Calculated properties

## ordered Ga0.875Al0.125 (P-6m2)
DFT-PBEsol results
V/N: 18 Å^3/atom

## tetragonal IrV
DFT-r2SCAN results
V/N: 14 Å^3/atom
measured: volume = 13.79 Å³/atom (diffraction)

## C54 Al2Ru, uniaxial strain ∥ [010]: +3.6%
DFT-r2SCAN results
V/N: 14 Å^3/atom

## K2Fe(SO4)2·2H2O (P-1)
r2SCAN+U results
V/N: 12 Å^3/atom

## Ag2PbTe4Zn (I-4)
N12 results
V/N: 33 Å^3/atom

## trivanadium silicide (P42/n)
DFT-r2SCAN results
V/N: 13 Å^3/atom
measured: V3Si (Pm-3n): volume = 13.24 Å³/atom (diffraction)

## FeAl1−xSix (x = 0.267) (P4/mmm), random-alloy phase
DFT-r2SCAN results
V/N: 12 Å^3/atom

## Hf2N2Se (Immm)
DFT-HSE06 results
V/N: 18 Å^3/atom

## MoPt2-type Pt2W, under biaxial strain of +2% in the (001) plane
r2SCAN+D3(BJ)-ATM results
V/N: 16 Å^3/atom

## RuY (Pm-3m), uniaxial strain ∥ [111]: -0.75%
AM05 results
V/N: 19 Å^3/atom

## RhS3V (P21/m)
r2SCAN+rVV10 results
V/N: 17 Å^3/atom

## InY2AlN4 (I-4)
DFT-PBEsol results
V/N: 15 Å^3/atom